The first ionization energy is 899 kJ/mol for astatine, 787 kJ/mol for silicon, 597 kJ/mol for thulium, 865 kJ/mol for iridium, 869 kJ/mol for tellurium, 639 kJ/mol for No, 709 kJ/mol for tin, 496 kJ/mol for sodium, 376 kJ/mol for cesium and 533 kJ/mol for neodymium.